MnC4H4O4·4H2O (P-1) by r²SCAN+U+rVV10 → energy above the convex hull 51 meV atom⁻¹, mass density 1.98 g/cc
LiCa3Sb2H (#62) by r²SCAN → antimony 5s occupation number per atom 1.7, band center ε_5s − E_VBM of occupied Sb states -8.31 eV, antimony 5p occupation number per atom 5.0, band center ε_5p − E_VBM of occupied Sb states -1.35 eV, hydrogen 1s occupation number per atom 1.6, band center ε_1s − E_VBM of occupied H states -3.63 eV
LiZr2N3 (#71) by r²SCAN → mass density 5.47 g/cc, decomposition energy (negative if stable) -75 meV atom⁻¹, cohesive energy 6.25 eV/atom
W2VSnS8 (Imm2) by HSE06+D3(BJ) (remark: doubtful: it includes the strain energy of another functional's geometry) → enthalpy of formation -0.75 eV/atom
rhombohedral CrBr3 by r²SCANh → calculated E_gap 2.97 eV [measured: optical gap = 1.68 eV (4.2 K, optical absorption)]
tetragonal MgF2(100) on trirutile MgTa2O6(100) by r²SCAN+rVV10 → interfacial work of separation 2.23 J/m^2, shortest interatomic distance across the interface 1.99 Å, interfacial dipole shift 0.15 eV
Dy2CdS4 (Fd-3m), at 300 K by r²SCAN+rVV10 → frequency at 50% cumulative lattice thermal conductivity 27 cm^-1, frequency at 90% cumulative lattice thermal conductivity 94 cm^-1
RbZn4P3 (#166), neutral interstitial O, 32-atom cell, chemical potentials of the pure elements by LDA (remark: doubtful: it includes the strain energy of another functional's geometry) → defect formation energy -2.69 eV
Mn2Pd3CuIn2 (#160) by r²SCAN → modulus of elasticity in shear 41 GPa, elastic modulus 110 GPa
Ba3Au4In4 (#217) by r²SCAN → unscreened free-carrier plasma energy ħω_p 2.88 eV, lowest volume plasmon energy Ep 9.37 eV, αs (opaque sample) 42 %, luminous transmittance T_lum for a 10 nm thin film 26 %, avg. Im ε_inter for λ from 800 to 2500 nm 33
InGaP2(110) covered by IrSn by r²SCAN → interface energy 0.47 J/m^2
amorphous Ta2O5, substitutional Hf on the Ta site by HSE06 (remark: this method missed its lab check; a learned potential made the glass) → standard deviation over sites of the vertical charge transition level above the VBM, charge 0 to -1 0.33 eV
In5GaPSb5 (#8) by HSE06 → calculated occupied-unoccupied gap 0.088 eV
Lu2V3Ge4 (#62), double counting: fixed, bands: pbesol, kelvin: 600 by PBEsol+DMFT at 600 K with a fixed double counting → magnetic-ion PDOS normalized to the total DOS at the poorer DMFT gap edge (0 when the gap is absent or determined by a wide band) 0.00 %
ordered MgTa0.5Nb0.5N2 (#10) by r²SCAN → mean atomic volume 10.4 A^3/atom
YAuSi (#187) by r²SCAN → L* 73, CIE a* 5, CIE b* 27, C* 27